First-principles data

Task: estimate the HSE06 hybrid DFT result for kagome-staircase nickel orthovanadate.
Answer: computed bandgap energy 3.9 eV
Experimentally, it has a band gap of 2.35 eV (Kagome staircase, commensurate antiferromagnetic state, single crystal, 1.6 K, optical absorption).

Task: estimate the r²SCAN + SOC result for PbSe₃ (No. 11) (remark: The undoped crystal's own electrons and holes change the coefficient by 10 μV/K or more up to 10¹⁸ per cm³ at 300 K, up to 10¹⁹ at 600 K and up to 10²⁰ at 900 K, and the second set's often at heavier doping and lower temperature too. Those values hang on the gap, and on giving electrons and holes the same relaxation time. r2SCAN usually makes a gap too narrow. HSE06 gives these bands a gap of 0.39 eV).
Answer: intrinsic Seebeck coefficient along the direction of highest electrical conductivity at 300 K 444 uV/K, intrinsic Seebeck coefficient along the direction of highest electrical conductivity at 600 K 375 uV/K, intrinsic Seebeck coefficient along the direction of highest electrical conductivity at 900 K 322 uV/K, Seebeck coeff. (intrinsic, 2nd most conductive direction, 300 K) -300 uV/K, Seebeck coeff. (intrinsic, 2nd most conductive direction, 600 K) -204 uV/K and Seebeck coeff. (intrinsic, 2nd most conductive direction, 900 K) -170 uV/K

Task: estimate the r²SCAN+rVV10 result for KAuGeS₃ (No. 14).
Answer: 3p orbital population per K atom (occupied states) 6.0, DOS-weighted average of E − E_VBM over occupied K 3p states -12.88 eV, 5d orbital population per Au atom (occupied states) 9.6, DOS-weighted average of E − E_VBM over occupied Au 5d states -2.77 eV, 4s orbital population per Ge atom (occupied states) 1.2 and DOS-weighted average of E − E_VBM over occupied Ge 4s states -9.71 eV

Task: estimate the r2SCAN meta-GGA result for Y₂Sc₄Rh₃B₆ (No. 191).
Answer: magnetic moment 0.0 μB/atom

Task: estimate the r²SCAN+D3(BJ)+SOC result for Hf₂TeSeS₈ (No. 2).
Answer: electron band mass 0.22 m_e

Q: What does HSE06 hybrid DFT give for a BiMnGaO₅(100) slab (No. 55) (terminated by BiO₂ over GaO₂, from the bulk band edges)?
A: The CBM depth below vacuum is 4.0 eV.

Task: estimate the PBE0 result for Re4Si7 (Cm).
Answer: computed bandgap energy 0.9 eV
When ReSi1.75 (alloy, triclinic, P1) is measured, the band gap is 0.12 eV (298 K, indirect, optical measurements).

Q: What does HSE06 hybrid DFT give for C14H10CdN6Zn (Cccm)?
A: The computed bandgap energy is 5.2 eV.

Q: What does r2SCAN meta-GGA give for Rb₂UF₈ (No. 44) (remark: has imaginary modes; without LO-TO splitting)?
A: The highest phonon wavenumber at q = 0 (without LO–TO splitting) is 579 cm-1.

Task: estimate the r2SCAN meta-GGA result for TaNb₂In (No. 123).
Answer: average QTAIM charge of Ta 0.00 e, average QTAIM charge of Nb 0.31 e and average QTAIM charge of In -0.63 e

Task: estimate the r²SCAN+rVV10 result for LaRhBi2 (P4/nmm).
Answer: abs. cross section per particle volume (small sphere in water, 400–700 nm) 20 μm²/μm³ and abs. cross section per particle volume (small sphere in water, 700–1350 nm) 6.3 μm²/μm³

Task: estimate the r²SCAN + SOC result for holes in PbZrO3 (Amm2).
Answer: Seebeck coefficient at 900 K and a carrier concentration of 1e+18 cm⁻³ 674 uV/K, Seebeck coefficient at 900 K and a carrier concentration of 1e+19 cm⁻³ 478 uV/K, Seebeck coefficient at 900 K and a carrier concentration of 1e+20 cm⁻³ 295 uV/K and Seebeck coefficient at 900 K and a carrier concentration of 1e+21 cm⁻³ 170 uV/K

Q: What does HSE06 hybrid DFT give for a tetragonal perovskite strontium hafnate(100) slab (terminated by O over SrHfO, from the bulk band edges)?
A: The CBM depth below vacuum is 1.5 eV.

Task: estimate the r²SCAN+SOC result for N(C) (next to 1 Hf, 2 Nb and 3 Ta) in HfTa₂Nb₂C₅ (No. 12) (on 1 of 15 sublattice sites).
Answer: DOS within ~0.4 eV of EF 0.295 states/eV per atom

Task: estimate the r²SCAN+rVV10 result for BC₂₀BrF₁₄ (No. 2).
Answer: 2p orbital population per F atom (occupied states) 5.2 and DOS-weighted average of E − E_VBM over occupied F 2p states -6.34 eV

Q: What does MS-B86bl give for TiIrCo₄ (No. 216) ([001] axis strained by +2.4%, remaining dimensions unchanged) (remark: doubtful)?
A: The DOS within ~0.2 eV of EF is 0.931 states/eV per atom, the spin polarization near EF is -48.35 % and the highest spin magnetic moment among all atomic sites is 1.680 μ_B.

Q: What does r²SCAN + SOC give for electrons in Sr6HfO8 (Fm-3m)?
A: The Seebeck coefficient at 300 K and a carrier concentration of 1e+18 cm⁻³ is -406 uV/K, the Seebeck coefficient at 300 K and a carrier concentration of 1e+19 cm⁻³ is -215 uV/K, the Seebeck coefficient at 300 K and a carrier concentration of 1e+20 cm⁻³ is -71 uV/K and the Seebeck coefficient at 300 K and a carrier concentration of 1e+21 cm⁻³ is -47 uV/K.

Q: What does r²SCAN+rVV10 shifted to the HSE06 gap give for SmTbGeCl₂ (No. 156)?
A: The static index of refraction (electronic only) is 3.54, the ε_inf is 12.5, the n at 589 nm is 1.99, the static electronic birefringence is 1.182, the birefringence (λ = 589 nm) is 1.468 and the E_onset (direct absorption, α = 1/μm) is 0.83 eV.

Q: What does r2SCAN meta-GGA give for SrYSnSb₃ (No. 164)?
A: The computed bandgap energy is 0.0 eV.

Q: What does r²SCAN+rVV10 with HSE06 band edges give for Pnnm NiSb2(110) on P-4m2 Si3Ge(112) [diamond structure (110)] (remark: this method failed a lab check: a barrier's change between two metals on one substrate)?
A: The electron barrier height is 0.52 eV and the hole barrier height is 0.31 eV.

Task: estimate the r²SCAN+rVV10 result for Rb₂Ga₂Se₃ (No. 12).
Answer: 4p orbital population per Rb atom (occupied states) 6.0, DOS-weighted average of E − E_VBM over occupied Rb 4p states -11.16 eV, 4s orbital population per Ga atom (occupied states) 1.1, DOS-weighted average of E − E_VBM over occupied Ga 4s states -6.39 eV, 4p orbital population per Ga atom (occupied states) 1.8 and 4p orbital population per Se atom (occupied states) 4.8

Q: What does r2SCAN meta-GGA give for Nb₅Ru₆Cu (No. 71)?
A: The ρλ figure of merit along the worst transport axis is 24.3 ×10⁻¹⁶ Ω m².

Q: What does r²SCAN+rVV10 with HSE06 band edges give for monoclinic LiTa₃O₈(110) covered by SiO₂(100) [I4̄2d]?
A: The valence-band edge of SiO₂ above that of LiTa₃O₈ is -0.34 eV and the conduction-band edge of SiO₂ above that of LiTa₃O₈ is 2.58 eV.

Task: estimate the r2SCAN meta-GGA result for Pd3InAl (P21/m).
Answer: 4d orbital population per Pd atom (occupied states) 9.4, EF-referenced center of mass of the occupied Pd 4d partial DOS -3.21 eV, 5s orbital population per In atom (occupied states) 1.1, EF-referenced center of mass of the occupied In 5s partial DOS -5.96 eV, 5p orbital population per In atom (occupied states) 1.9 and EF-referenced center of mass of the occupied In 5p partial DOS -3.54 eV

Q: What does r²SCAN + SOC give for cadmium indium sulfide (CdIn₂S₄) (No. 227)?
A: The hole-band spin splitting is 0.00 meV, the spin-splitting parameter α of the valence band is 0.00 eV Å, the SOC-induced conduction-band spin splitting is 0.00 meV and the k-linear conduction-band spin-splitting coefficient is 0.00 eV Å.

Task: estimate the r2SCAN meta-GGA result for SrCoSn₃ (No. 107).
Answer: density of states at the Fermi level 0.43 per eV per atom

Q: What does r2SCAN meta-GGA give for tin-119 Mössbauer spectra of YNi₂Sn₂ (No. 139)?
A: The Sn isomer shift δ (vs. CaSnO₃ or SnO₂) is 1.68 mm/s, the Mössbauer quadrupole splitting of tin is -1.00 mm/s, the electric field gradient (EFG) Vzz at tin nuclei is 12.1 ×10²¹ V/m² and the electric field gradient asymmetry η at the tin nucleus is 0.00.

Task: estimate the r²SCAN with hybrid band edges result for amorphous Al0.5Si0.5O1.27N0.32 on GaN (remark: a learned potential made the glass).
Answer: valence-band edge of GaN above that of Al₀.₅Si₀.₅O₁.₂₇N₀.₃₂ 0.653 eV

Task: estimate the r²SCAN+rVV10 with HSE06 band edges result for Te(Cd) in ordered Hg₀.₅Cd₀.₅Te (No. 156) (remark: further charges may be stable).
Answer: (+/0) defect level above the top of the valence band 0.18 eV and (+/0) defect level below the bottom of the conduction band 0.44 eV

Q: What does r²SCAN+rVV10 give for Na₄Ac₃SbS₈ (No. 166)?
A: The electric field gradient (EFG) Vzz at actinium nuclei is 15.2 ×10²¹ V/m², the electric field gradient asymmetry η at the actinium nucleus is 0.22, the electric field gradient (EFG) Vzz at antimony nuclei is -1.55 ×10²¹ V/m², the electric field gradient asymmetry η at the antimony nucleus is 0.00, the Sb quadrupolar coupling constant CQ (absolute value) is 20.4 MHz and the maximum antimony nuclear quadrupole resonance (NQR) frequency is 6.11 MHz.

Q: What does r²SCAN+rVV10 give for RbAgPb₂Cl₇ (No. 119)?
A: The Ag–Cl nearest-neighbor distance is 2.72 Å, the Pb–Cl nearest-neighbor distance is 2.73 Å and the Rb–Cl nearest-neighbor distance is 3.60 Å.

Q: What does r2SCAN meta-GGA give for cadmium(II) oxide (CdO) (No. 221) (remark: has imaginary modes; may be too low, without LO-TO splitting)?
A: The upper limit of the phonon spectrum is 457 cm-1.